Sr3Mn2O6 (space group R-3c) was studied in HSE06, where its theoretical band gap equals 2.97 eV.

rhombohedral CsSrCaO6Br (space group R3) (in the CsSrCaO6I lattice) was studied in SCAN, where its theoretical band gap equals 1.78 eV.

Within HSE06, monoclinic Y2CdF8 (space group C2/m) is found to have a theoretical band gap of 7.48 eV.

Within HSE06, RbTcO3 (space group P-1) is found to have a theoretical band gap of 2.56 eV.

monoclinic Sn2PtS4Se2 (space group C2/m) ((100) in-plane biaxial strain of -0.5%) was studied in r2SCAN50, where its theoretical band gap equals 3.17 eV.

Within SG4, orthorhombic LaNi4Ga (space group Cmmm) is found to have a theoretical band gap of 0.00 eV.

Within HSE06, Ba(SCN)2 (space group C2/c) is found to have a theoretical band gap of 5.12 eV.

Within r2SCAN+rVV10, Fr5Pt3N3 (space group P-62m) is found to have a theoretical band gap of 0.00 eV.

Within HSE06, orthorhombic CuPd2Se2 (space group Ibam) is found to have a theoretical band gap of 0.00 eV.

Within HSE12, orthorhombic Pb4Se3Te (space group Cmmm) is found to have a theoretical band gap of 0.78 eV.

Within HSE06, tetragonal RbMgNaTe2 (space group I-4m2) is found to have a theoretical band gap of 2.57 eV.

monoclinic Na2MnVSe4 (space group P2/m) was studied in HSE06, where its theoretical band gap equals 0.00 eV.

Within PBEsol, orthorhombic SrCoPdGa (space group Pmm2) ((1+1) SL) is found to have a theoretical band gap of 0.00 eV.

monoclinic TcSe3O4 (space group Pm) was studied in HSE06, where its theoretical band gap equals 0.53 eV.

Within HSE06, triclinic CH5SeSBr3 (space group P1) is found to have a theoretical band gap of 0.93 eV.

Within HSE06, double perovskite Sr2HoTaO6 (remark: 4f levels left out) is found to have a theoretical band gap of 5.49 eV.

t-HfO2 ((110) in-plane biaxial strain of -3%) was studied in GLLB-SC, where its theoretical band gap equals 7.57 eV. Experimentally, unstrained HfO2 (phase not stated) has a band gap of 5.8 eV (approximate value).

BiMoN3 (space group Cmcm) was studied in HISS, where its theoretical band gap equals 1.41 eV.

monoclinic NaBiTi2O6 (space group C2/m) was studied in HSE06, where its theoretical band gap equals 4.11 eV. When NaBiTi2O6 (alloy, R3c) is measured, the band gap is 3.26 eV (diffuse reflectance).

Within r2SCAN, trigonal CaMg2F6 (space group P-31m) is found to have a theoretical band gap of 8.22 eV.

hexagonal Na3Sr3Sb2As (space group P-62m) was studied in HSE06, where its theoretical band gap equals 1.67 eV.

Rb2TaSBr5 (space group I4mm) was studied in HSE06, where its theoretical band gap equals 2.69 eV.

Within HSE06, Ga2Al2Ge4TeSe3 (space group R3m) is found to have a theoretical band gap of 0.91 eV.

tetragonal V3Mo2 (space group I4/mmm) (in the Ti3Mo2 lattice) was studied in HSE06, where its theoretical band gap equals 0.00 eV.

orthorhombic ScAlSe3 (space group Pnma) was studied in r2SCAN+rVV10, where its theoretical band gap equals 2.02 eV.

monoclinic C21H12OTe2 (space group P2/c) was studied in DSH (remark: doubtful: the cells may differ in a second way, such as a distortion that only some of them made, so their differences needn't come from the stated change), where its theoretical band gap equals 1.84 eV.

Within DD-PBE0, monoclinic Ba3Sr3Se2Te4 (space group C2) is found to have a theoretical band gap of 2.85 eV.

orthorhombic GdFeGeO5 (space group Pbam) was studied in r2SCAN+U, where its theoretical band gap equals 1.95 eV.

Within HSE06, trigonal Li2SnF6 (space group P-31m) is found to have a theoretical band gap of 7.77 eV.

Within r2SCAN, the (110) surface of tetragonal Hf3Mn2Ag (space group P4/mmm) (4.4 Å thick film) is found to have a theoretical band gap of 0.00 eV.

Within r2SCAN+rVV10, PuBrCl (space group P3m1) is found to have a theoretical band gap of 0.00 eV.

hexagonal LiNbO2 (space group P63/mmc) was studied in HSE06, where its theoretical band gap equals 2.41 eV.